BEEF-vdW run on platinum(II) sulfide (PtS) (space group #131), ε_[100] = -0.5%, uniaxial finished: minimum optical phonon frequency ω_min at the Γ point (imaginary modes negative) = 100.6 1/cm
r2SCAN meta-GGA run on LaGaSi (space group P3m1) finished: Ga–Si nearest-neighbor distance = 2.43 Å, La–Ga nearest-neighbor distance = 3.17 Å
r²SCAN with HSE06 band edges run on K2AgSb3O9 (space group Pn-3), Sb on Ag's site (remark: further charges may be stable) finished: free-to-bound emission linewidth at 300 K (hole capture in charge state +1) = 0.56 eV
LDA+U run on fluorite-type chromium dioxide finished: minimum optical phonon frequency ω_min at the Γ point (imaginary modes negative) = 428.3 1/cm
HSE06 hybrid DFT run on PdGa2I8 (space group C2/m) finished: calculated bandgap = 1.9 eV
r2SCAN meta-GGA run on HfTeO5 (space group #15) finished: maximum phonon frequency = 977 1/cm, highest longitudinal-optic mode frequency at the Brillouin zone centre = 972 1/cm, average phonon frequency = 395 1/cm, Debye temperature θD from the average phonon frequency = 758 K, maximum phonon gap = 44 1/cm, zero-point energy (ZPE) = 73.5 meV per atom
r2SCAN meta-GGA run on Pb2YSbO6 (10-1) surface (space group #15) finished: surface energy γ = 0.8 J/m2
r2SCAN meta-GGA run on ZnTaN2 (space group #156) finished: total magnetic moment per atom = 0.0 μB per atom
r2SCAN meta-GGA run on RhPtAgIn (space group #216) finished: formation energy per atom = -0.3 eV per atom
r2SCAN meta-GGA run on Ga3AlN4 (space group Cm) finished: mean Ga on-site force constant = 309 N/m, mean Al on-site force constant = 334 N/m, mean N on-site force constant = 318 N/m
PET-OMAD-S (machine-learned potential) run on CsCl-type ScIr finished: isotropic shear modulus μ (Hill approximation) = 64.04 GPa, Young's modulus E in the Hill approximation = 170.0 GPa, elastic constant C11 = 218.1 GPa, elastic constant C12 = 137.0 GPa, elastic constant C44 = 86.99 GPa, VRH Poisson's ratio = 0.327
r²SCAN with spin–orbit coupling run on Sr2MnZn2As2O2 (space group I4/mmm) finished: magnetocrystalline anisotropy energy per unit volume = -0.13 MJ/m³, magnetic anisotropy ΔE = -0.13 meV per magnetic atom
r²SCAN+rVV10 run on La4Si2TeS (01-15) surface (space group #166) finished: surface energy γ = 0.9 J/m2
r²SCAN+rVV10 run on HfSe2 on ZrSe2 finished: interlayer binding energy per unit area = 13.8 meV Å⁻², interlayer separation = 3.42 Å, interface dipole barrier = -0.0316 eV
r2SCAN meta-GGA run on Hf5TiIn4 (space group P4/mmm) finished: imaginary part of the interband dielectric function at 3 eV = 15, imaginary part of the interband dielectric function at 5 eV = 11
HSE06 hybrid DFT run on Cs3NpO4(OH)2·3H2O (space group #15) finished: calculated bandgap = 3.8 eV
r2SCAN meta-GGA run on CaLa2Mg (space group #123) finished: mean Bader atomic volume of calcium = 23.0 Å³, mean Bader atomic volume of lanthanum = 42.2 Å³, mean Bader atomic volume of magnesium = 33.7 Å³
rVV10 run on DySBr (space group Pmmn) finished: a = 4.100 Å, lattice constant b = 5.420 Å, lattice parameter c = 7.896 Å, volumetric mass density = 5.195 g/cm3, mean distance to the closest neighbouring atom = 2.777 Å [experiment: density = 5.24 g/cm³ (FeOCl type, X-ray density)]
r2SCAN meta-GGA run on Ta3Nb4W4 (space group #12) finished: N(EF) with SOC = 0.91 per eV per atom, cohesive energy with SOC = 7.16 eV per atom
r2SCAN meta-GGA run on VSn2 (space group #70) finished: calculated bandgap = 0.0 eV
r2SCAN meta-GGA run on ZnPd2AuO6 (space group #65) finished: Zn-site Vzz = 5.72 ×10²¹ V/m², (Vxx − Vyy)/Vzz at the Zn site = 0.32, absolute value of eQV_zz/h at the zinc nucleus = 16.9 MHz, highest-frequency Zn NQR line = 4.96 MHz
HSE06 hybrid DFT run on Li2HgSiS3Se (space group Cm) finished: calculated Eg (direct) = 2.873 eV
r²SCAN+D3(BJ) run on C23H6F10O2S2 (space group #2), external pressure of 2 GPa finished: me* = 5.25 m_0
HSE06 hybrid DFT run on Mn2Si2O7 (space group #12) finished: highest Mn on-site moment magnitude within atom-centered spheres = 3.30 μB
HSE06 with spin–orbit coupling run on W3Te2Se4 (space group #187), p-type conduction finished: thermoelectric power (TEP) at 900 K with doping of 1e+19 per cubic centimetre = 345 μV K⁻¹, thermoelectric power (TEP) at 900 K with doping of 1e+20 per cubic centimetre = 186 μV K⁻¹, thermoelectric power (TEP) at 900 K with doping of 1e+21 per cubic centimetre = 119 μV K⁻¹
r²SCAN+rVV10 run on SbBrO2F6 (space group #13) finished: 5s orbital population per Sb atom (occupied states) = 0.6, occupied Sb 5s band centre relative to the VBM = -7.12 eV, 5p orbital population per Sb atom (occupied states) = 0.8, occupied Sb 5p band centre relative to the VBM = -3.75 eV, 4p orbital population per Br atom (occupied states) = 2.7, occupied Br 4p band centre relative to the VBM = -4.91 eV
r²SCAN+rVV10 run on P (space group P-3m1) finished: electron eff. mass (ab plane) = 0.22 m_0, electron m* (∥ c) = 0.68 m_0 [experiment: P (black phosphorus, Cmce): electron mass = 0.33 m_e (single crystal, cyclotron mass, field perpendicular to ac plane, 10.4 meV, cyclotron resonance); P (orthorhombic black phosphorus, Cmce): electron mass = 0.047 m_e (single crystal, along c, time-resolved ARPES)]
GGA-PBEsol run on BeHg3S2Se2 (space group #42), under biaxial strain of +1% in the (001) plane (remark: without LO-TO splitting) finished: highest optical phonon frequency at Γ = 520 1/cm
r²SCAN with spin–orbit coupling run on Sc2GeTe4 (space group #12), electron carriers (remark: The undoped crystal's own electrons and holes change the coefficient by 10 μV/K or more up to 10¹⁹ per cm³ at 600 K and up to 10²⁰ at 900 K, and the second set's often at heavier doping and lower temperature too. Those values hang on the gap, and on giving electrons and holes the same relaxation time. r2SCAN usually makes a gap too narrow. HSE06 gives these bands a gap of 0.66 eV) finished: thermoelectric power (TEP) at 900 K with doping of 1e+18 per cubic centimetre = -89 μV K⁻¹, thermoelectric power (TEP) at 900 K with doping of 1e+19 per cubic centimetre = -174 μV K⁻¹, thermoelectric power (TEP) at 900 K with doping of 1e+20 per cubic centimetre = -260 μV K⁻¹, thermoelectric power (TEP) at 900 K with doping of 1e+21 per cubic centimetre = -102 μV K⁻¹
DD-RSH-CAM run on strontium gallate (SrGa2O4) (space group #14), lithium-for-strontium substitution (Li_Sr), Wyckoff position 4e at (0.22, 0.61, 0.23) finished: (0/−1) charge transition level above the VBM = 2.56 eV, (0/−1) charge transition level below the CBM = 4.06 eV
r2SCAN meta-GGA run on SbO2F (space group Cc) finished: calculated bandgap = 2.2 eV
r2SCAN meta-GGA run on Na3AuO2 (space group #136) finished: lattice vibrational free energy at 50 K = 44 meV per atom, lattice vibrational free energy at 100 K = 41 meV per atom, lattice vibrational free energy at 200 K = 24 meV per atom, lattice vibrational free energy at 298 K = -1 meV per atom, lattice vibrational free energy at 600 K = -120 meV per atom, lattice vibrational free energy at 1000 K = -335 meV per atom